Computed values

Crystal  Symmetry  Case  experiment  Theory  Remark  Result
Hg2ZnSTe2 (100)  I-4m2  t_film = 6.5 Å  -  HSE  -  theoretical minimum direct band gap 1.453 eV
HfTiMn2  P4/mmm  -  -  r²SCAN  -  CIE L* 67; CIELAB a* 0.00; CIELAB b* -4; C*ab 4
ZnIn2SnAs4  I-42m  -  -  HSE  -  theoretical direct gap Eg^dir 0.56 eV
SrRuFeO6  P312  (11-20) surface, 7.6 Å film  -  GGA-PBEsol  doubtful  total magnetic moment per atom 0.3 μ_B/atom
PbGe2Br6  R-3m  -  -  r2SCAN+rVV10  -  cell length a 4.095 Å; unit-cell edge length c 57.38 Å
Rb3Cr2Cl7  I4/mmm  -  -  r2SCAN+U+rVV10  -  spin polarisation of the current 100 %
melilite-type Ba2MgGe2O7  -  substitutional chlorine on the oxygen site (Cl_O) (next to 1 Ge), 1 in every 14 substituted  -  GGA-PBEsol  -  theoretical width of the largest electronic gap close to EF 2.634 eV; theoretical HOMO-LUMO gap 0.000 eV
1L-ZrSe2 contacted by VSe2  -  -  -  r2SCAN+rVV10  -  work of adhesion W_adh for rigid separation 0.269 J/m²; vertical distance between the monolayer and the surface 3.38 Å; work function Φ of the contact 5.24 eV; vacuum level shift on adding the 2D layer 0.0809 eV
CuGa3P2Se2  P-4m2  2p core orbital of gallium, reference: gallium, in space group 64  -  r²SCAN  -  core-electron binding energy (CEBE) measured from the VB top 1117.41 eV; core-level binding energy shift 1.01 eV; initial-state contribution to the core-level shift 0.33 eV; screening contribution to the core-level shift 0.69 eV
Ba2SrCu  Cmcm  -  -  r2SCAN+rVV10  -  crystal density 4.00 g/cc
CsLaCdTe3  Cmcm  T = 300 K  -  r2SCAN+rVV10  -  median phonon group velocity (heat-carrying modes, minimum-κ direction) 0.75 km/s; median phonon lifetime (heat-carrying modes, minimum-κ direction) 14 ps
SrLa2Fe6Si6  I4/mmm  -  -  r²SCAN  -  Sr 4d PDOS at EF (states/eV/Sr atom) 0.24; La 5d PDOS at EF (states/eV/La atom) 0.41; La 4f PDOS at EF (states/eV/La atom) 0.061; Fe 3d PDOS at EF (states/eV/Fe atom) 0.75; Si 3p PDOS at EF (states/eV/Si atom) 0.15
Ca3Ga4O9  Cmm2  electrons  -  HSE06 + spin-orbit coupling  -  thermoelectric power (TEP) at 900 K with doping of 1e+18 per cubic centimetre -514 μV K⁻¹; thermoelectric power (TEP) at 900 K with doping of 1e+19 per cubic centimetre -317 μV K⁻¹; thermoelectric power (TEP) at 900 K with doping of 1e+20 per cubic centimetre -139 μV K⁻¹
amorphous Al77Hf23 oxynitride with 49% N  -  -  -  r2SCAN with HSE06's shift  a learned potential made the glass  theoretical band gap energy by the Tauc method 3.75 eV; real part of the refractive index at 633 nm 2.055
Sr2Pt3AgSb4  P-4m2  -  -  r²SCAN  -  ωp 4.02 eV; √⟨v_F²⟩ 6.89 ×10⁵ m/s; product of resistivity and mean free path 22.6 ×10⁻¹⁶ Ω m²; min. plasma freq. 3.22 eV; largest principal plasma frequency 4.37 eV; ρ0λ along the best axis 19.1 ×10⁻¹⁶ Ω m²
chalcopyrite AgGaSe2  -  selenium-on-gallium antisite defect (Se_Ga)  -  r2SCAN with HSE06 band edges  -  ZPL energy for hole capture by the -1 charge state 0.80 eV; Franck-Condon shift dFC for capture of a hole by a center of charge -1 0.24 eV; average phonon energy for hole capture in charge state -1 14 meV; classical barrier for nonradiative hole capture in charge state -1 0.32 eV; PL band maximum ħω_max for radiative capture of a VBM hole in charge state -1 0.56 eV; emission FWHM at 300 K for hole capture in charge state -1 0.27 eV
film of TiB(101) on AlGaN2(010) [wurtzite (10-10)]  -  -  -  r2SCAN+rVV10  -  minimum interfacial distance 2.09 Å; interface dipole 0.08 eV
SrCaAg2Sb2  P-3m1  -  -  r2SCAN+rVV10  -  energy above the convex hull 10 meV atom⁻¹; cohesion energy 3.51 eV atom⁻¹; crystal density 6.12 g/cc; formation energy with SOC -0.828 eV atom⁻¹
thoreaulite (SnTa2O6)  -  substitutional chlorine on the oxygen site (Cl_O), Wyckoff site 8f, x = 0.07, y = 0.08, z = 0.59, optimal growth conditions for forming this defect  -  r2SCAN with HSE06 band edges  -  charge-state 0 formation energy (EF at the VB maximum) 2.69 eV; charge-state -1 formation energy (EF at the VB maximum) 5.29 eV
ZnCr2O4  Fd-3m  temperature: 300  -  Boltzmann equation in PET-OMat, on a structure that the potential relaxed and DFT didn't  -  mean lattice thermal conductivity κL at 300 K (BTE, machine learning potential) 36.62 W m-1 K-1; maximum directional lattice thermal conductivity κ_lat at T = 300 K (BTE with MLIP force constants) 36.62 W m-1 K-1; smallest principal value of the MLIP-based BTE lattice thermal conductivity tensor at 300 K 36.62 W m-1 K-1; κL anisotropy (max/min) at 300 K from the phonon BTE with an ML potential 1.00; mean phonon thermal conductivity κph at 300 K for isotopically pure material (Boltzmann transport, machine-learned force field) 37.99 W m-1 K-1; MLIP-predicted mean relative line width of the phonon modes at 300 K from the Peierls-Boltzmann equation 0.57 %
monoclinic AlNbO4  -  -  -  r²SCAN  -  G 82 GPa; elastic modulus (E) 216 GPa
huntite-type YAl3(BO3)4  -  -  C33 = 270.9 GPa (295 K, ultrasonic pulse-echo), C44 = 74.9 GPa (295 K, ultrasonic pulse-echo)  B3LYP  -  c33 269 GPa; c44 72.7 GPa; c66 101 GPa
Sr2Ca  I4/mmm  -  -  r²SCAN  -  principal component of the electric field gradient at the strontium site -0.51 ×10²¹ V/m²; η of the EFG at Sr 0.00; Sr quadrupolar coupling constant CQ (absolute value) 3.77 MHz; highest ν_NQR(Sr) 0.629 MHz; principal component of the electric field gradient at the calcium site 0.18 ×10²¹ V/m²; η of the EFG at Ca 0.00
Ca3Mg4Cu2  C2/m  -  -  r²SCAN  -  volume-normalised absorption cross-section of a small spherical particle in water over 400–700 nm 31 μm²/μm³; volume-normalised absorption cross-section of a small spherical particle in water over 700–1350 nm 3.2 μm²/μm³